{"formula": "cotunnite HfO₂", "sg": "No. 62", "measured": "HfO2 (monoclinic, P21/c): band gap = 5.31 eV (powder, 300 K, diffuse reflectance)", "xc": "GGA-PBEsol", "calculated band gap [eV]": 3.34}
{"formula": "Sc₂Zn₄AlGa₃", "sg": "No. 21", "xc": "r²SCAN", "density [g/cm³]": 5.791, "mean distance to the nearest neighbour [Å]": 2.533, "lattice constant a [Å]": 5.554, "lattice constant b [Å]": 10.95, "lattice constant c [Å]": 5.542, "mean distance from the Sc site to its 16 nearest neighbours [Å]": 3.186}
{"formula": "ScGeSbTe₄", "sg": "No. 62", "xc": "AMSET without the carriers' screening of phonons (r2SCAN's bands fitted to HSE06's, with spin-orbit coupling)", "share of polar phonons in the pure crystal's scattering of holes at 900 K [%]": 91, "ratio of the best axis's peak power factor with holes at 900 K by AMSET to the worst axis's at that doping": 39.5, "peak power factor with holes at 900 K by AMSET along the best axis [μW/(cm K²)]": 13.8, "conductivity with 10¹⁹ holes per cm³ at 900 K by AMSET [S/cm]": 11, "mobility with 10¹⁹ holes per cm³ at 900 K by AMSET [cm²/(V s)]": 5}
{"formula": "CaGe(BO₃)₂", "sg": "No. 148", "case": "calculated at 600 K", "xc": "r²SCAN", "lattice thermal conductivity within one 100 nm grain (a) [W/(m K)]": 6.0, "lattice thermal conductivity within one 100 nm grain (b) [W/(m K)]": 6.0, "lattice thermal conductivity within one 100 nm grain (c) [W/(m K)]": 2.9}
{"formula": "Ra3Cr2H12", "sg": "P-3m1", "xc": "HSE", "calculated least direct gap [eV]": 4.52, "calculated band gap with spin-orbit coupling [eV]": 4.46}
{"formula": "ordered MgS₀.₅Se₀.₅", "sg": "No. 115", "xc": "HSE", "calculated band gap [eV]": 3.86}
{"formula": "Eu₄AmO(BO₃)₃", "sg": "No. 8", "xc": "r²SCAN", "net magnetic moment [μB per atom]": 1.89}
{"formula": "Ca₄AgZn", "sg": "No. 123", "xc": "r²SCAN", "permittivity at 633 nm (ε1)": -11, "permittivity at 633 nm (ε2)": 5.0}
{"formula": "melt-quenched amorphous Al-B-Ba-Si-O (cation ratio Al:B:Ba:Si = 45:25:21:9)", "xc": "r2SCAN+rVV10", "remark": "a learned potential made the glass", "density [g/cm³]": 3.389, "Young's modulus [GPa]": 67.091, "mean coordination of the cations": 4.728, "mean bond length [Å]": 2.083, "formation energy [eV/atom]": -3.089}
{"formula": "ordered Ga₀.₇₅Al₀.₂₅N", "sg": "No. 6", "case": "substitutional Si on the Al site (Si_Al)", "xc": "HSE", "transition level below conduction band (+1/0) [eV]": 0.04}
{"formula": "Ca₂Mn₃F₁₀", "sg": "No. 166", "xc": "r2SCAN+U", "bulk modulus [GPa]": 104}
{"formula": "AgHg₂AlTe₄", "sg": "No. 121", "case": "substitutional Ni on the Al site (Ni_Al)", "xc": "r2SCAN+rVV10 with HSE06 band edges", "emission width at 300 K (electron capture at charge 0) [eV]": 0.22}